rhombohedral Pd$_{3}$Ca$_{4}$ in R$\bar{3}$m
functional: r²SCAN
energy above the convex hull: 34 meV atom⁻¹
E$_{coh}$: 3.55 eV atom⁻¹
D(E$_{F}$): 0.44 per eV per atom
bare linear specific-heat coefficient γ$_{b}$: 7.28 mJ/(mol K²)
theoretical density: 4.61 g cm⁻³

orthorhombic Pd$_{6}$NiNb in Fmmm
functional: r²SCAN
energy above the convex hull: 70 meV atom⁻¹
E$_{coh}$: 4.69 eV atom⁻¹
D(E$_{F}$): 0.45 per eV per atom
bare linear specific-heat coefficient γ$_{b}$: 8.40 mJ/(mol K²)
theoretical density: 11.22 g cm⁻³

orthorhombic Fe$_{6}$HfGe$_{6}$ in Immm
functional: r²SCAN
energy above the convex hull: 17 meV atom⁻¹
E$_{coh}$: 4.59 eV atom⁻¹
D(E$_{F}$): 0.39 per eV per atom
bare linear specific-heat coefficient γ$_{b}$: 11.8 mJ/(mol K²)
theoretical density: 8.77 g cm⁻³
E$_{form}$ (SOC): -0.156 eV atom⁻¹

tetragonal BiPd$_{6}$Ca in P4/mmm
functional: r²SCAN
energy above the convex hull: 16 meV atom⁻¹
E$_{coh}$: 4.02 eV atom⁻¹
D(E$_{F}$): 0.25 per eV per atom
bare linear specific-heat coefficient γ$_{b}$: 4.72 mJ/(mol K²)
theoretical density: 10.8 g cm⁻³
E$_{form}$ (SOC): -0.367 eV atom⁻¹

monoclinic In$_{3}$Pt$_{2}$Ba$_{4}$ in C2/m
functional: r²SCAN
energy above the convex hull: 93 meV atom⁻¹
E$_{coh}$: 3.62 eV atom⁻¹
D(E$_{F}$): 0.50 per eV per atom
bare linear specific-heat coefficient γ$_{b}$: 10.62 mJ/(mol K²)
theoretical density: 7.01 g cm⁻³
E$_{form}$ (SOC): -0.636 eV atom⁻¹

tetragonal Al$_{5}$Ni$_{4}$Ta in P4/mmm
functional: r²SCAN
energy above the convex hull: 28 meV atom⁻¹
E$_{coh}$: 5.06 eV atom⁻¹
D(E$_{F}$): 0.36 per eV per atom
bare linear specific-heat coefficient γ$_{b}$: 8.6 mJ/(mol K²)
theoretical density: 7.22 g cm⁻³
E$_{form}$ (SOC): -0.605 eV atom⁻¹

monoclinic V$_{2}$F$_{7}$ in C2/c
functional: r²SCAN+U
molar heat capacity at constant volume at 50 K: 37.8 J/(mol K)
molar heat capacity at constant volume at 100 K: 87.3 J/(mol K)
molar heat capacity at constant volume at 200 K: 150.3 J/(mol K)
molar heat capacity at constant volume at 298 K: 180.9 J/(mol K)
molar heat capacity at constant volume at 600 K: 211.5 J/(mol K)
molar heat capacity at constant volume at 1000 K: 219.6 J/(mol K)

MnNi9Al2 in P4/mmm
functional: r²SCAN
energy above the convex hull: 8 meV atom⁻¹
E$_{coh}$: 4.70 eV atom⁻¹
D(E$_{F}$): 0.56 per eV per atom
bare linear specific-heat coefficient γ$_{b}$: 15.8 mJ/(mol K²)
theoretical density: 7.99 g cm⁻³

rhombohedral RuLu$_{6}$O$_{12}$ in R$\bar{3}$
functional: r²SCAN
energy above the convex hull: 3 meV atom⁻¹
E$_{coh}$: 6.75 eV atom⁻¹
D(E$_{F}$): 0.49 per eV per atom
bare linear specific-heat coefficient γ$_{b}$: 22.0 mJ/(mol K²)
theoretical density: 9.31 g cm⁻³

rhombohedral AlGa$_{4}$Sb$_{5}$ in R3m
functional: r²SCAN+rVV10
molar heat capacity at constant volume at 50 K: 88 J/(mol K)
molar heat capacity at constant volume at 100 K: 163 J/(mol K)
molar heat capacity at constant volume at 200 K: 219 J/(mol K)
molar heat capacity at constant volume at 298 K: 235 J/(mol K)
molar heat capacity at constant volume at 600 K: 246 J/(mol K)
molar heat capacity at constant volume at 1000 K: 248 J/(mol K)

tetragonal Au$_{3}$CuCa in I4mm
functional: r²SCAN
energy above the convex hull: 91 meV atom⁻¹
E$_{coh}$: 3.65 eV atom⁻¹
D(E$_{F}$): 0.40 per eV per atom
bare linear specific-heat coefficient γ$_{b}$: 4.75 mJ/(mol K²)
theoretical density: 11.6 g cm⁻³
E$_{form}$ (SOC): -0.409 eV atom⁻¹

cinnabar-type HgSe in P3221
functional: r²SCAN+rVV10
static bulk modulus B$_{0}$: 25 GPa
inverse compressibility at 0 K: 25 GPa
inverse compressibility at 300 K: 21 GPa
constant-pressure heat capacity at 300 K: 49.2 J/(mol K)
gravimetric heat capacity (T = 300 K): 0.176 J g⁻¹ K⁻¹
observed: HgSe (F-43m): bulk modulus = 50 GPa, heat capacity = 49.8 J/(mol K) (300 K)

antiperovskite TlTi$_{3}$C
functional: PBEsol+DMFT
linear specific heat coefficient γ: 12.280 mJ/(mol K²)

Ca2Au4Al3 in Cmce
functional: r²SCAN
energy above the convex hull: 25 meV atom⁻¹
E$_{coh}$: 3.87 eV atom⁻¹
D(E$_{F}$): 0.36 per eV per atom
bare linear specific-heat coefficient γ$_{b}$: 7.65 mJ/(mol K²)
theoretical density: 8.98 g cm⁻³
E$_{form}$ (SOC): -0.713 eV atom⁻¹

tetragonal Co$_{2}$YGe$_{2}$ in P4/nmm, (100) surface, d$_{slab}$ = 4.0 Å
functional: PBEsol+DMFT
linear specific heat coefficient γ: 13.210 mJ/(mol K²)

α-lithium ferrophosphate (LiFePO4)
functional: r²SCAN+U
vibrational contribution to the entropy at 50 K: 4.2 J/(mol K)
vibrational contribution to the entropy at 100 K: 23.8 J/(mol K)
vibrational contribution to the entropy at 200 K: 72.1 J/(mol K)
vibrational contribution to the entropy at 298 K: 114.8 J/(mol K)
vibrational contribution to the entropy at 600 K: 211.4 J/(mol K)
vibrational contribution to the entropy at 1000 K: 293.3 J/(mol K)
observed: standard entropy = 131 J/(mol K) (powder, 298.15 K, integration of heat capacity measured from 2 K)

orthorhombic Pt$_{3}$Pd$_{3}$Hf$_{2}$ in Pmmm
functional: r²SCAN
energy above the convex hull: 0.0 meV atom⁻¹
E$_{coh}$: 6.29 eV atom⁻¹
D(E$_{F}$): 0.09 per eV per atom
bare linear specific-heat coefficient γ$_{b}$: 1.76 mJ/(mol K²)
theoretical density: 16.45 g cm⁻³
E$_{form}$ (SOC): -1.017 eV atom⁻¹

Sc7Rh2Bi2 in Imm2
functional: r²SCAN
energy above the convex hull: 87 meV atom⁻¹
E$_{coh}$: 4.64 eV atom⁻¹
D(E$_{F}$): 0.69 per eV per atom
bare linear specific-heat coefficient γ$_{b}$: 17.9 mJ/(mol K²)
theoretical density: 6.20 g cm⁻³
E$_{form}$ (SOC): -0.659 eV atom⁻¹

Zr3Zn2In in P4/mmm
functional: r²SCAN
energy above the convex hull: 39 meV atom⁻¹
E$_{coh}$: 4.06 eV atom⁻¹
D(E$_{F}$): 0.73 per eV per atom
bare linear specific-heat coefficient γ$_{b}$: 10.32 mJ/(mol K²)
theoretical density: 7.36 g cm⁻³

orthorhombic Au$_{4}$La$_{3}$Si$_{4}$ in Immm
functional: r²SCAN
energy above the convex hull: 106 meV atom⁻¹
E$_{coh}$: 4.75 eV atom⁻¹
D(E$_{F}$): 0.26 per eV per atom
bare linear specific-heat coefficient γ$_{b}$: 6.8 mJ/(mol K²)
theoretical density: 9.38 g cm⁻³
E$_{form}$ (SOC): -0.756 eV atom⁻¹

monoclinic CrCsP$_{2}$S$_{7}$ in C2
functional: r²SCAN
molar heat capacity at constant volume at 50 K: 69 J/(mol K)
molar heat capacity at constant volume at 100 K: 132 J/(mol K)
molar heat capacity at constant volume at 200 K: 204 J/(mol K)
molar heat capacity at constant volume at 298 K: 234 J/(mol K)
molar heat capacity at constant volume at 600 K: 263 J/(mol K)
molar heat capacity at constant volume at 1000 K: 270 J/(mol K)

orthorhombic Sn$_{2}$GaMnS$_{5}$ in Cmc2$_{1}$
functional: r²SCAN+rVV10
energy above the convex hull: 59 meV atom⁻¹
E$_{coh}$: 3.88 eV atom⁻¹
D(E$_{F}$): 0.06 per eV per atom
bare linear specific-heat coefficient γ$_{b}$: 1.26 mJ/(mol K²)
theoretical density: 4.43 g cm⁻³
E$_{form}$ (SOC): -0.676 eV atom⁻¹

CsCl-type GaCo, (111) in-plane biaxial strain of +1%
functional: PBEsol+DMFT
linear specific heat coefficient γ: 3.904 mJ/(mol K²)

tetragonal Co$_{6}$NiTi in I4/mmm
functional: PBEsol+DMFT
linear specific heat coefficient γ: 76.352 mJ/(mol K²)

SrRhPtSi2 in I-4m2
functional: r²SCAN
energy above the convex hull: 58 meV atom⁻¹
E$_{coh}$: 5.39 eV atom⁻¹
D(E$_{F}$): 0.59 per eV per atom
bare linear specific-heat coefficient γ$_{b}$: 6.95 mJ/(mol K²)
theoretical density: 8.19 g cm⁻³
E$_{form}$ (SOC): -0.930 eV atom⁻¹

orthorhombic Ru$_{5}$Ta$_{3}$ in Cmmm
functional: r²SCAN
energy above the convex hull: 39 meV atom⁻¹
E$_{coh}$: 7.28 eV atom⁻¹
D(E$_{F}$): 0.57 per eV per atom
bare linear specific-heat coefficient γ$_{b}$: 10.80 mJ/(mol K²)
theoretical density: 14.34 g cm⁻³
E$_{form}$ (SOC): -0.368 eV atom⁻¹

tetragonal Al$_{2}$Cu$_{2}$Co in I4mm, (110) surface, d$_{slab}$ = 4.2 Å
functional: PBEsol+DMFT
linear specific heat coefficient γ: 32.825 mJ/(mol K²)

tetragonal NiLaAs in I4$_{1}$md, in the LaPtAs lattice
functional: PBEsol+DMFT
linear specific heat coefficient γ: 4.815 mJ/(mol K²)

tetragonal CuFe$_{2}$Hf$_{3}$ in P4/mmm
functional: r²SCAN
energy above the convex hull: 73 meV atom⁻¹
E$_{coh}$: 5.52 eV atom⁻¹
D(E$_{F}$): 0.68 per eV per atom
bare linear specific-heat coefficient γ$_{b}$: 9.54 mJ/(mol K²)
theoretical density: 12.24 g cm⁻³
E$_{form}$ (SOC): -0.143 eV atom⁻¹

trigonal NbHfS$_{2}$Te$_{2}$ in P3m1
functional: PBEsol+DMFT
linear specific heat coefficient γ: 11.946 mJ/(mol K²)

orthorhombic MnTaB$_{3}$ in Cmcm
functional: r²SCAN
energy above the convex hull: 16 meV atom⁻¹
E$_{coh}$: 6.58 eV atom⁻¹
D(E$_{F}$): 0.26 per eV per atom
bare linear specific-heat coefficient γ$_{b}$: 3.10 mJ/(mol K²)
theoretical density: 10.01 g cm⁻³
E$_{form}$ (SOC): -0.623 eV atom⁻¹

hexagonal Ru$_{5}$W in P$\bar{6}$2m
functional: PBEsol+DMFT
linear specific heat coefficient γ: 11.946 mJ/(mol K²)